Simulation summary

Ca3Ge2P4 [P21/c], holes by r2SCAN + SOC (remark: The undoped crystal's own electrons and holes change the coefficient by 10 μV/K or more up to 10¹⁸ per cm³ at 900 K, and the second set's often at heavier doping and lower temperature too. Those values hang on the gap, and on giving electrons and holes the same relaxation time. r2SCAN usually makes a gap too narrow. HSE06 gives these bands a gap of 1.37 eV) -> S at carrier concentration 1e+18 cm⁻³ and T = 300 K 446 μV/K, S at carrier concentration 1e+19 cm⁻³ and T = 300 K 252 μV/K, S at carrier concentration 1e+20 cm⁻³ and T = 300 K 90 μV/K, S at carrier concentration 1e+21 cm⁻³ and T = 300 K 42 μV/K
CaCo₃V₄O₁₂ [#1] by r2SCAN+U -> average on-site force constant of Ca 91 N/m, average on-site force constant of Co 163 N/m, average on-site force constant of V 332 N/m, average on-site force constant of O 197 N/m
ThFe₄P₂ [#58] by r2SCAN meta-GGA -> formation energy from the elements -0.59 eV atom⁻¹
pseudobrookite-type Sc₂TiO₅ by r2SCAN meta-GGA (remark: without LO-TO splitting) -> ω_max(Γ) 782 cm-1
Ta2VC3 [P4/nmm] by WC -> density of states within about 0.4 eV of the Fermi energy 0.432 states/eV per atom
rocksalt zinc oxide by r2SCAN meta-GGA (remark: without LO-TO splitting) -> ω_max(Γ) 241 cm-1; vs experimental value: ZnO (P63mc): highest zone-centre phonon 552 cm⁻¹ (the silent B1 mode, at 10 K, by inelastic neutron scattering, on a single crystal)
PdCu12Au3 [P4/mmm] by r2SCAN meta-GGA -> G-modulus 57.6 GPa, Young modulus 155 GPa, Poisson's ratio (μ) 0.34, theoretical density 11.8 g/cm³, inverse volume compressibility 164 GPa, elastic anisotropy index Aᵁ 1.1
MgSbAsO₆ [#163] by r2SCAN meta-GGA -> dimensionless Fröhlich coupling strength for electrons 1.50, polaron binding energy for electrons 117 meV, electron polaron mass 0.47 m0, effective LO phonon energy ħω_LO 77 meV